When CuCr3O8 (C2/m) is calculated with r²SCAN+U, the electron density-of-states effective mass is 4.9 m₀, the 300 K effective density of conduction-band states NC is 2.7e+20 cm⁻³, the spacing of the two lowest conduction bands in the spin channel of the CBM is 0.07 eV, the energy distance to the bottom of the conduction band of opposite spin is 0.30 eV, the effective mass of holes is 2.5 m₀ and the hole DOS effective mass is 2.5 m₀. When LiBSe2 (I-42d) (-0.5% uniaxial strain along [001]) is calculated with r2SCAN, the strong optical absorption onset E_onset at 10 μm⁻¹ is 4.175 eV, the R(589 nm) is 19.88 %, the index of refraction at 589 nm is 2.609, the extinction coefficient at 589 nm is 0.000, the index of refraction at 193 nm is 2.576 and the extinction coefficient at 193 nm is 2.472. When Hf2O3Se (P-1) is calculated with r²SCAN+rVV10, the atomic volume is 14.6 Å3/atom. We ran r2SCAN on Y6Pd30Bi4H (P-6m2) (no spin) and found that its formation energy is -0.62 eV atom⁻¹. When NiZrF6 (R-3) is calculated with HSE06 (remark: doubtful), the directionally averaged hole effective mass (harmonic mean) is 8.100 m₀. When Mg2Pb3S3Se2 (Imm2) is calculated with MACE-MPA-0 (machine-learned potential) (remark: without LO-TO splitting), the highest Γ-point phonon frequency is 267 cm-1. We ran r2SCAN on VNi7 (Fm-3m) and found that its imaginary part of the interband dielectric function at 3 eV is 15 and its imaginary part of the interband dielectric function at 5 eV is 5.0. When HfGeTe4 (Cmc21) is calculated with r²SCAN+rVV10 and r²SCAN, the mean optical dielectric constant is 13.29. When Gd6Mg23C (Fm-3m) is calculated with r2SCAN, the mean Gd Bader volume is 24.3 Å^3, the mean Mg Bader volume is 22.0 Å^3 and the mean C Bader volume is 20.0 Å^3. We ran HSE06 on a vacant N site in chalcopyrite BeSiN2 (remark: further charges may be stable) and found that its ε(+1/+3) − Ev is 0.80 eV, its Ec − ε(+1/+3) is 4.07 eV, its ε(0/+1) − Ev is 4.57 eV and its Ec − ε(0/+1) is 0.30 eV. When Sb33Si32Te35 glass is calculated with r²SCAN with HSE06's shift (remark: a learned potential made the glass; this method failed a lab check: Tauc gap, between like materials), the computed E_Tauc is 0.496 eV. We ran r²SCAN+rVV10 on TlAcOBr2 (P4/nmm) and found that its nearest-neighbour bond length d(Ac–O) is 2.48 Å, its nearest-neighbour bond length d(Tl–Br) is 3.14 Å and its nearest-neighbour bond length d(Ac–Br) is 3.41 Å. We ran PBEsol on chalcopyrite MgSiP2 and found that its atomic volume is 20.7 Å3/atom. Experimentally, it has a volume of 20.65 Å³/atom (diffraction). We ran r2SCAN on Sc2VRe3 (R-3m) (nonmagnetic calculation) and found that its atomic volume is 16.9 Å3/atom. When CoAl2 (P4/mmm) is calculated with r2SCAN, the rigidity modulus is 82.0 GPa, the E is 204 GPa, the ν is 0.25, the crystallographic density Dx is 4.27 g/cm3, the bulk modulus under hydrostatic loading is 133 GPa and the universal elastic anisotropy index is 0.94. We ran r2SCAN on La2Fe3Ge5 (C2/m) and found that its electronic DOS at the Fermi energy is 0.48 per eV per atom. When the 99Ru nuclear gamma resonance (NGR) spectrum of Hf6RuAl2 (P-62m) is calculated with r2SCAN, the Ru Mössbauer isomer shift with respect to ruthenium metal is 0.16 mm/s, the quadrupolar coupling constant at the Ru nucleus is 1.21 mm/s, the electric field gradient (EFG) Vzz at ruthenium nuclei is 15.7 ×10²¹ V/m² and the (Vxx − Vyy)/Vzz at the Ru site is 0.00. When La3IrAl3Si2 (P-62m) is calculated with r2SCAN, the plasma frequency is 2.54 eV, the Fermi velocity vF (rms) is 4.30 ×10⁵ m/s, the ρ0λ product is 33.4 ×10⁻¹⁶ Ω m², the minimum plasma frequency is 2.26 eV, the maximum Drude plasma frequency is 3.04 eV and the ρλ product along the best axis is 21.4 ×10⁻¹⁶ Ω m². We ran r2SCAN on GdYPt2Ga4 (Amm2) and found that its smallest gallium–gallium separation d_min is 2.60 Å, its nearest-neighbour bond length d(Pt–Ga) is 2.63 Å, its nearest-neighbour bond length d(Gd–Pt) is 2.93 Å and its nearest-neighbour bond length d(Y–Pt) is 2.94 Å. When CsHoZnTe3 (Cmcm) is calculated with r²SCAN+rVV10, the electric field gradient (EFG) Vzz at cesium nuclei is 3.81 ×10²¹ V/m², the (Vxx − Vyy)/Vzz at the Cs site is 0.37, the magnitude of the Cs quadrupole coupling constant is 0.316 MHz, the highest-frequency Cs NQR line is 0.067 MHz, the electric field gradient (EFG) Vzz at zinc nuclei is -2.66 ×10²¹ V/m² and the (Vxx − Vyy)/Vzz at the Zn site is 0.56. We ran r²SCAN+rVV10 on Ba2CaTe3 (Fddd) and found that its electron density-of-states effective mass is 0.94 m₀, its 300 K effective density of conduction-band states NC is 2.3e+19 cm⁻³, its energy separation to the next conduction band is 0.00 eV, its effective mass of holes is 0.66 m₀, its hole DOS effective mass is 1.0 m₀ and its effective valence band density of states (300 K) is 2.6e+19 cm⁻³. When Ti4NiZn (P4/mmm) is calculated with r2SCAN, the average interband dielectric loss factor ε″ over the 800–2500 nm band is 39. When Ti6AlSnO (Pmn21) is calculated with r2SCAN, the magnetization M is 0.00 μ_B/atom. When Fe2V(PO4)3 (C2/c) is calculated with r²SCAN+U, the mean Fe Bader volume is 7.6 Å^3, the mean V Bader volume is 9.0 Å^3, the mean P Bader volume is 2.8 Å^3 and the mean O Bader volume is 14.9 Å^3.